DFT results

| Crystal | Symmetry | Method | Remark | Result | expt. |
|---|---|---|---|---|---|
| La<sub>4</sub>ScAg<sub>5</sub> | P4/mmm, No. 123 | r2SCAN meta-GGA | metallic, and in good metals electrons carry most of the heat | Debye temperature 172 K; lower limit of lattice thermal conductivity 0.40 W/mK | - |
| Au (gold) | Fm-3m, No. 225 | HSEsol | - | Debye temperature 156 K | Debye temperature 165 K (compiled low-temperature limit) |
| FeGa3 | P42/mnm | B3LYP | - | Debye temperature 414 K | Debye temperature 382 K (single crystal, calorimetric, T^3 term of heat capacity below 3 K) |
| corundum-type vanadium trioxide | - | HSE06+D3 | - | Debye temperature 688 K | Debye temperature 625.2 K (α-Al2O3 type (trigonal), single crystal, 298 K, from elastic constants, from Hill average moduli, ultrasonic pulse) |
| tistarite (titanium sesquioxide) | - | PBE0 | - | Debye temperature 632 K | Debye temperature 689.6 K (α-Al2O3 type (trigonal), single crystal, 300 K, from elastic constants, from Hill average moduli, ultrasonic pulse) |